Task: estimate the r²SCAN result for ScDy3Li4S8 (R-3m).
Answer: electron mass (in the ab plane) 0.56 m_e and electron mass (along c) 0.85 m_e

Task: estimate the r²SCAN result for Cu3Pd4Zr2 (C2/m).
Answer: field gradient Vzz (Zr) 3.40 ×10²¹ V/m², field gradient's asymmetry (Zr) 0.06, quadrupole coupling size (Zr) 14.5 MHz and highest NQR line (Zr) 4.33 MHz

Q: What does r²SCAN give for ZrPb3Na2S6 (C2/m)?
A: The energy above hull is 29 meV/atom, the cohesive energy is 4.00 eV/atom, the density is 5.48 g/cm³ and the formation energy with spin-orbit coupling is -1.100 eV/atom.

Q: What does r²SCAN+rVV10 with HSE06 band edges give for Li on Mg's site in Mg2BrCl3 (R-3m) (site 3a at 0 0 0, in the growth that favours it most) (remark: further charges may be stable)?
A: The formation energy with Fermi level in mid gap is 0.29 eV.

Task: estimate the r²SCAN result for Al2Cu2TeSe3 (C2).
Answer: Miller ratio 0.033 pm/V

Task: estimate the r²SCAN result for AuPt2Fe (R-3m).
Answer: width of hyperbolic range 0.00 eV and mean interband ε2 from 800 to 2500 nm 50

Task: estimate the MACE-MPA-0 (machine-learned potential) result for NiBaGe2 (Cmcm) (constrained to the CaNiGe2 lattice).
Answer: shear modulus (Hill average) 51.06 GPa, Young's modulus (Hill average) 135.4 GPa, Poisson's ratio (Hill average) 0.326, longitudinal speed of sound in a polycrystal 5.124 km/s, transverse speed of sound in a polycrystal 2.602 km/s and elastic Debye temperature 326.6 K

Q: What does HSE06 give for MoPaFeO6 (P-31c)?
A: The sizes of the largest moments within atomic spheres (Fe) is 4.06 μB and the sizes of the largest moments within atomic spheres (Mo) is 0.95 μB.

Q: What does r²SCAN give for CeSi5 (Immm)?
A: The bulk modulus is 88 GPa.

Task: estimate the GFN1-xTB (tight binding) result for Pd8Hf (I4/mmm) (+2% uniaxial deformation along [001]).
Answer: energy relative to the unstrained cell 1.529 meV/atom and uniaxial stress, positive in tension 1.504 GPa

Task: estimate the r²SCAN+U result for SrNi(SeO4)2 (R-3) (at 300 K).
Answer: lattice thermal conductivity within one 100 nm grain (a) 1.6 W/(m K), lattice thermal conductivity within one 100 nm grain (b) 1.6 W/(m K) and lattice thermal conductivity within one 100 nm grain (c) 1.2 W/(m K)

Q: What does r²SCAN+rVV10 give for PuTlBr4 (C2/m)?
A: The field gradient Vzz (Tl) is 8.26 ×10²¹ V/m² and the field gradient's asymmetry (Tl) is 0.72.

Q: What does LDA give for Ga3P2Sb (Cm) (remark: doubtful: the gap is so narrow that the bands may be crossed or inverted)?
A: The calculated band gap is 0.08 eV.
Experimentally, Ga3P2Sb (alloy, F-43m) has a band gap of 1.7 eV (film, spectroscopic ellipsometry).

Q: What does rVV10 give for H4SnP2F2 (C2/m) (under biaxial strain of -1% in the (001) plane)?
A: The energy relative to the unstrained cell is 0.572 meV/atom and the mean in-plane stress, positive in tension is -0.644 GPa.

Q: What does PBEsol give for ZrIr7 (Fm-3m)?
A: The bulk modulus is 340 GPa.

Q: What does HSE06 give for Pb replacing Ge or Si at the interface between Si0.5Ge0.5 and the Si(110) substrate (1.19×10¹⁴ atoms/cm²) (remark: the alloy is an ordered stand-in)?
A: The segregation energy (from the interior of Si) is -0.01 eV, the segregation energy (from the interior of Si0.5Ge0.5) is -0.02 eV, the partition energy (inside Si0.5Ge0.5 less inside Si) is 0.01 eV and the shift of the band offsets (Si0.5Ge0.5 less Si) is -0.01 eV.